First-principles data

NdCo4B in P6/mmm, No. 191 by r²SCAN → ωp 3.10 eV, √⟨v_F²⟩ 3.16 ×10⁵ m/s, ρ0 × λ 18.8 ×10⁻¹⁶ Ω m², minimum plasma frequency 2.69 eV, highest plasma frequency ωp in any direction 3.78 eV, best-axis ρλ 16.7 ×10⁻¹⁶ Ω m²
ScRu2Ge2 in I4/mmm, No. 139 by r²SCAN → ωp 4.28 eV, √⟨v_F²⟩ 4.89 ×10⁵ m/s, ρ0 × λ 14.0 ×10⁻¹⁶ Ω m², minimum plasma frequency 3.80 eV, highest plasma frequency ωp in any direction 5.12 eV, best-axis ρλ 9.92 ×10⁻¹⁶ Ω m²
La4YS5 in I4/m by r²SCAN → ωp 5.08 eV, √⟨v_F²⟩ 6.51 ×10⁵ m/s, ρ0 × λ 13.4 ×10⁻¹⁶ Ω m², minimum plasma frequency 4.96 eV, highest plasma frequency ωp in any direction 5.31 eV, best-axis ρλ 12.3 ×10⁻¹⁶ Ω m²
Ba2Au15In2 in R-3m, No. 166 by r²SCAN → ωp 3.98 eV, √⟨v_F²⟩ 5.71 ×10⁵ m/s, ρ0 × λ 19.2 ×10⁻¹⁶ Ω m², minimum plasma frequency 3.51 eV, highest plasma frequency ωp in any direction 4.78 eV, best-axis ρλ 14.2 ×10⁻¹⁶ Ω m²
Cs2TcP2 in Ibam, No. 72 by r²SCAN+rVV10 → ωp 1.86 eV, √⟨v_F²⟩ 2.60 ×10⁵ m/s, ρ0 × λ 43.3 ×10⁻¹⁶ Ω m², minimum plasma frequency 0.47 eV, highest plasma frequency ωp in any direction 3.09 eV, best-axis ρλ 17.1 ×10⁻¹⁶ Ω m²
Ca3Ag in Pnma, No. 62 by r²SCAN → ωp 3.15 eV, √⟨v_F²⟩ 3.76 ×10⁵ m/s, ρ0 × λ 20.0 ×10⁻¹⁶ Ω m², minimum plasma frequency 3.04 eV, highest plasma frequency ωp in any direction 3.36 eV, best-axis ρλ 17.8 ×10⁻¹⁶ Ω m²
In (indium metal) in Fddd, No. 70 by r²SCAN → ωp 10.22 eV, √⟨v_F²⟩ 16.1 ×10⁵ m/s, ρ0 × λ 7.82 ×10⁻¹⁶ Ω m², minimum plasma frequency 9.74 eV, highest plasma frequency ωp in any direction 10.67 eV, best-axis ρλ 7.27 ×10⁻¹⁶ Ω m² [experiment: In (I4/mmm): plasma energy 10.9 eV (unrestricted Drude plus two-Lorentz fit)]
NdNiSn in Pnma by r²SCAN → ωp 2.77 eV, √⟨v_F²⟩ 2.81 ×10⁵ m/s, ρ0 × λ 19.4 ×10⁻¹⁶ Ω m², minimum plasma frequency 2.40 eV, highest plasma frequency ωp in any direction 3.38 eV, best-axis ρλ 12.5 ×10⁻¹⁶ Ω m²
La2RhCu3As4 in P-4m2, No. 115 by r²SCAN → ωp 3.88 eV, √⟨v_F²⟩ 4.60 ×10⁵ m/s, ρ0 × λ 17.3 ×10⁻¹⁶ Ω m², minimum plasma frequency 2.90 eV, highest plasma frequency ωp in any direction 4.28 eV, best-axis ρλ 14.8 ×10⁻¹⁶ Ω m²
La5RhSe4 in I4/mmm, No. 139 by r²SCAN+rVV10 → ωp 3.01 eV, √⟨v_F²⟩ 3.90 ×10⁵ m/s, ρ0 × λ 24.3 ×10⁻¹⁶ Ω m², minimum plasma frequency 2.01 eV, highest plasma frequency ωp in any direction 3.40 eV, best-axis ρλ 20.2 ×10⁻¹⁶ Ω m²
Ta5Ga2Al in I4/mcm, No. 140 by r²SCAN → ωp 2.76 eV, √⟨v_F²⟩ 3.17 ×10⁵ m/s, ρ0 × λ 22.8 ×10⁻¹⁶ Ω m², minimum plasma frequency 2.06 eV, highest plasma frequency ωp in any direction 3.79 eV, best-axis ρλ 13.7 ×10⁻¹⁶ Ω m²
MgAg5 in Cmmm, No. 65 by r²SCAN → ωp 8.18 eV, √⟨v_F²⟩ 13.0 ×10⁵ m/s, ρ0 × λ 9.81 ×10⁻¹⁶ Ω m², minimum plasma frequency 7.99 eV, highest plasma frequency ωp in any direction 8.31 eV, best-axis ρλ 9.52 ×10⁻¹⁶ Ω m²
Ca4CuAl3 in Pmm2, No. 25 by r²SCAN → ωp 3.69 eV, √⟨v_F²⟩ 4.98 ×10⁵ m/s, ρ0 × λ 19.7 ×10⁻¹⁶ Ω m², minimum plasma frequency 1.29 eV, highest plasma frequency ωp in any direction 4.96 eV, best-axis ρλ 12.3 ×10⁻¹⁶ Ω m²
Cr2Mn4Zn3C3 in C2/c by r²SCAN → ωp 1.14 eV, √⟨v_F²⟩ 1.62 ×10⁵ m/s, ρ0 × λ 66.3 ×10⁻¹⁶ Ω m², minimum plasma frequency 0.77 eV, highest plasma frequency ωp in any direction 1.39 eV, best-axis ρλ 47.7 ×10⁻¹⁶ Ω m²
Y4SbAs2Te in P2/m by r²SCAN+rVV10 → ωp 3.61 eV, √⟨v_F²⟩ 7.49 ×10⁵ m/s, ρ0 × λ 28.4 ×10⁻¹⁶ Ω m², minimum plasma frequency 3.42 eV, highest plasma frequency ωp in any direction 3.75 eV, best-axis ρλ 26.7 ×10⁻¹⁶ Ω m²
Co4RuAl5 in P4/mmm, No. 123 by r²SCAN → ωp 3.74 eV, √⟨v_F²⟩ 5.17 ×10⁵ m/s, ρ0 × λ 19.5 ×10⁻¹⁶ Ω m², minimum plasma frequency 3.28 eV, highest plasma frequency ωp in any direction 3.95 eV, best-axis ρλ 17.1 ×10⁻¹⁶ Ω m²